Cl1 F2 H2 Hg5 (space group C2/m, No. 12) by r²SCAN+rVV10 => volume 22.6 Å³ per atom
mercury(II) bromide iodide (space group P213, No. 198) by r²SCAN+rVV10 => calculated least direct gap 2.37 eV; vs lab value: HgIBr (alloy, Cmc21): band gap = 2.7 eV (approximate absorption edge from UV-vis diffuse reflectance)
barium chloroiodide (space group Pnma, No. 62) by DFT-HSE06 => calculated least direct gap 4.65 eV
N1 O1 Pa1 (space group P4/nmm, No. 129) by r²SCAN+D4 => density 11.02 g/cm³, energy above competing phases -188 meV/atom
As1 Fe5 S4 (space group P4/n, No. 85) by r²SCAN+rVV10 => largest atomic moment 2.88 μB, magnetisation 0.00 T
Au1 Ge1 Sc1 (space group P63mc, No. 186), biaxially strained by +1% in the (0001) plane by PET-OMAD-S (machine-learned potential) => energy relative to the unstrained cell 3.130 meV/atom, mean in-plane stress, positive in tension 2.733 GPa
titanium nitride by DFT-PBE => density 5.37 g/cm³, energy above competing phases -329 meV/atom, cohesive energy 7.00 eV/atom, states at Fermi level 0.42 per eV per atom; vs lab value: density = 5.39 g/cm³, cohesive energy = 6.7 eV per atom (rock-salt)
Br1 Cu1 O2 Pb1 (space group Cmcm, No. 63) by DFT-r2SCAN => electronic permittivity by r2SCAN 7.96
tungsten trioxide (space group Fd-3m, No. 227) by DFT-HSE06 => calculated least direct gap 4.27 eV; vs lab value: WO3 (P21/c): smallest direct gap = 3.5 eV (direct optical gap, photoelectrochemical)
LiRhBe (space group P4/nmm) by DFT-r2SCAN => bulk modulus 58 GPa
gallium arsenide, +2.4% [110] uniaxial strain by GFN1-xTB (tight binding) => volume 24.3 Å³ per atom; vs lab value: unstrained GaAs (F-43m): volume = 22.59 Å³/atom (diffraction)
Co1 I1 O4 (space group Pnma, No. 62) by PBE+U => largest spin moment on one atom 2.920 μB
Al1 As4 Ga1 In2 (space group Pmm2, No. 25), shear strain of +1.2% between the [100] and [001] directions by DFT-PBEsol (remark: doubtful: the gap is so narrow that the bands may be crossed or inverted) => calculated smallest direct gap 0.081 eV
As3 Ga4 N1 (space group P-43m, No. 215) by vdW-DF2 => density of states within about 0.2 eV of the Fermi level 0.184 states/eV per atom
B2 RhY (space group Pm-3m, No. 221) by DFT-PBE => volume 20.3 Å³ per atom; vs lab value: volume = 19.77 Å³/atom (diffraction)
Al3 Ir1 Ni1 Pt1 (space group P4mm, No. 99) by DFT-PBEsol => density of states within about 0.2 eV of the Fermi level 0.314 states/eV per atom, shear modulus (Hill average) 75.12 GPa, Young's modulus (Hill average) 200.9 GPa, elastic constant C11 287.5 GPa, elastic constant C12 151.3 GPa, elastic constant C13 186.6 GPa
O1 Se1 Zr1 (space group P4/nmm, No. 129) by r²SCAN with independent particles and r²SCAN's gap, at long wavelengths => long-wave birefringence by independent particles 0.044, long-wave refractive index by independent particles 3.36
rubidium hexafluoroniobate (space group Fm-3m, No. 225) by DFT-HSE06 => calculated band gap 7.77 eV
Lu2 Pb1 Pd2 (space group P4/mbm, No. 127) by DFT-r2SCAN => shear modulus 31 GPa, Young's modulus 84 GPa
As2 Ba2 Hg1 (space group Ibam, No. 72) by an independent-particle absorption spectrum (r²SCAN+rVV10, shifted to HSE06's gap) (remark: by direct transitions alone, 0.42 eV above the indirect gap) => photon energy at which absorption reaches 1 per μm 1.25 eV
BaSi2O5 (space group P-3) by DFT-HSE06 => calculated band gap 6.28 eV
rocksalt strontium selenide, shear strain of +6.75% between the [001] and [110] directions by GLLB-SC => calculated smallest direct gap 4.585 eV; vs lab value: unstrained SrSe (NaCl structure, Fm-3m): smallest direct gap = 4.47 eV (2 K, at X)
MgGaGe (space group P4/nmm) by DFT-r2SCAN => formation energy -0.02 eV per atom
Al1 Ce1 Co2 Ni2 (space group Cmmm, No. 65) by DFT-r2SCAN => density 7.94 g/cm³, energy above competing phases 83 meV/atom, cohesive energy 4.66 eV/atom, states at Fermi level 0.72 per eV per atom
Ti2AlC MAX phase by DFT-r2SCAN => volume 13.9 Å³ per atom
As1 Be1 Li1 (space group P4/nmm, No. 129) by DFT-r2SCAN => bulk modulus 57 GPa
Ca3 Ga1 N3 (space group Cm, No. 8) by DFT-r2SCAN => density 3.63 g/cm³, cohesive energy 4.26 eV/atom
Mo1 O2 S1 (space group Amm2, No. 38) by DFT-HSE06 => calculated band gap 0.61 eV
Hg2 Ni1 O6 W1 (space group P-1, No. 2) by r²SCAN+U => density 8.38 g/cm³, energy above competing phases 140 meV/atom
NdMg4Te5 (space group P-6m2) by r²SCAN+rVV10 => density 5.36 g/cm³, energy above competing phases 44 meV/atom, states at Fermi level 0.02 per eV per atom
Ba6 Cd1 Nb2 O18 Sn3 (space group I4mm, No. 107) by DFT-HSE06 (remark: or more) => hole mass in HSE06, in the heaviest direction 50 mₑ
C15 HfV2 (space group Fd-3m, No. 227), Mn_Hf defect, substituted fraction x = 1/8 by DFT-r2SCAN => lattice constant a 7.223 Å, mean distance from the doped site to its 16 nearest neighbours 2.963 Å, change in volume per atom -2.802 %